First-principles data

cubic Rh₃SnH in Pm3̄m by anisotropic Eliashberg theory in PBEsol → critical temperature within the anisotropic Migdal–Eliashberg formalism 0.3 K
trigonal Pt₂Al₃ in P3̄m1, at p = 5 GPa by MACE-MPA-0 (machine-learned potential) → mean atomic volume 15.7 Å^3/atom
tetragonal KTaN₂ in I4̄2d by r²SCAN+rVV10 → theoretical density 5.70 g/cc, cohesion energy 5.84 eV per atom
LuOCl in P4/nmm by hybrid DFT (HSE06) → calculated minimum direct band gap 6.16 eV, theoretical density 6.69 g/cc, E_hull (compound itself excluded from the hull) 73 meV atom⁻¹
RhNiTi2 in P4/mmm by DFT (r2SCAN) → electronic density of states near the Fermi level (within about 0.2 eV) 1.049 states/eV per atom, avg. Fermi velocity vF 2.825 10⁵ m/s
rhombohedral TaTe in R3m by DFT (r2SCAN) → theoretical density 10.08 g/cc, cohesion energy 5.26 eV per atom, electronic DOS g(EF) 0.26 per eV per atom
monoclinic Au₂GeS₃ in Cc by PBE0@PBE → calculated band gap 1.35 eV
hexagonal ScCuSn in P6₃mc by DFT (r2SCAN) → shear modulus of elasticity 62 GPa, E 152 GPa
tetragonal Cs₃SbF₆ in I4 by r²SCAN+rVV10 → mean atomic volume 22.9 Å^3/atom
cubic AuBi₂(111) in Fm3̄m, 12.3 Å thick film by r²SCAN+D4 → vacuum work function 4.11 eV
trigonal YGaN₂ in P3m1, under biaxial strain of -2.25% in the (112̄0) plane by DFT (PBEsol) → strain along the (112̄0) plane normal 2.717 %
rhombohedral Zr₂H₂O₃ in R3̄m by vdW-DF3-opt2 → theoretical density 5.05 g/cc, E_hull (compound itself excluded from the hull) 133 meV atom⁻¹
alpha-bismuth triborate in C2 by DFT (r2SCAN) → ε∞ 3.31, wavenumber of the lowest optical phonon at the Γ point 134 cm^-1, max. Gamma-point phonon frequency (incl. LO/TO splitting) 1526 cm^-1, mean infrared-active phonon frequency 181 cm^-1; vs expt.: electronic permittivity 2.9 (monoclinic, single crystal, along b, 300 K, polarized IR reflectivity)
hexagonal KBeP in P6₃/mmc by DFT (PBE) → theoretical density 2.08 g/cc, E_hull (compound itself excluded from the hull) -76 meV atom⁻¹, cohesion energy 3.14 eV per atom
cooperite (platinum(II) sulfide), at p = 16 GPa by DFT (r2SCAN) → mean atomic volume 17.0 Å^3/atom; vs expt.: PtS (P42/mmc) at ambient pressure: volume 18.36 Å³/atom (diffraction)
tetragonal Sr₂Ge (distrontium germanide) in P4₂/mnm by DFT (PBE) → theoretical density 3.14 g/cc, cohesion energy 2.73 eV per atom, electronic DOS g(EF) 0.15 per eV per atom
VNbCB in R3m by DFT (PBEsol) → formation enthalpy -0.52 eV per atom
tetragonal AlBAs₂ in P4̄m2 by DFT (PBE) → θD from elastic constants 476.0 K
hexagonal Zr₃Nb₂Bi₃ in P6₃/mcm by DFT (r2SCAN) → magnetic moment 0.00 μ_B/atom
rhombohedral SnSbSe₂Cl in R3m by hybrid DFT (HSE06) → calculated band gap 1.18 eV
LiBeAs in P4/nmm by DFT (r2SCAN) → magnetic moment 0.00 μ_B/atom
trigonal Li₂BaCdAs₂ in P3m1 by hybrid DFT (HSE06) → calculated band gap 0.96 eV
cubic ordered Mg₀.₇₅Zn₀.₂₅O in Pm3̄m, under biaxial strain of -2% in the (001) plane by PBEsol on HSE06 bands with spin–orbit coupling → electron mobility (directional average, 300 K) 271.9 cm²/Vs, μn (∥ strain plane, avg., 300 K) 281.9 cm²/Vs, 300 K electron mobility, perpendicular to the plane of strain 251.8 cm²/Vs
hexagonal Sr₂PtCuAs₂ in P6̄m2 by DFT (r2SCAN) → electrical resistivity of a square nanowire 8 nm wide at room temperature (r2SCAN) 39.2 μΩ·cm
cubic perovskite CaCoH₃, double counting: following, kelvin: 600 by PBEsol+DMFT at 600 K, paramagnetic → Eg (DMFT, paramagnetic) 0.0 eV, ratio of the DMFT effective mass to the band mass 3.7, Sommerfeld parameter γ per f.u. in dynamical mean-field theory (DMFT) 14.6 mJ/(mol K²), maximum single-axis long-lived local moment of the paramagnetic phase from DMFT 0.9 μ_B, largest equal-time local moment ⟨m_z²⟩^(1/2) from dynamical mean-field theory (DMFT) 1.48 μ_B
tetragonal LiMgPS₄ in I4̄ by DFT (PBEsol) → theoretical density 2.02 g/cc
Rb2Os2O9 in R-3m by DFT (r2SCAN) → theoretical density 4.31 g/cc, E_hull (compound itself excluded from the hull) 111 meV atom⁻¹, cohesion energy 4.53 eV per atom
trigonal GaTeI in P3̄m1 by hybrid DFT (HSE06) → calculated band gap 1.60 eV
triclinic Hg₂TaOF₅ in P1̄ by r²SCAN+D4 → formation enthalpy -2.55 eV per atom
cubic Ba₂AuBi in Fm3̄m, carriers: holes by a model fitted to full electron-phonon transport (PBEsol, on bands fitted to HSE06's, with spin-orbit coupling) → maximum p-type power factor (direction-averaged, from a model fitted to full matrix elements) 37 μW/(cm K²)
spinel MgRh₂O₄ in Fd3̄m by r²SCAN+U+rVV10 → mean atomic volume 11.1 Å^3/atom; vs expt.: volume 11.08 Å³/atom (diffraction)
rhombohedral CaIn₂N₂ in R3̄m by DFT (r2SCAN) → theoretical density 6.27 g/cc, cohesion energy 3.78 eV per atom, electronic DOS g(EF) 0.00 per eV per atom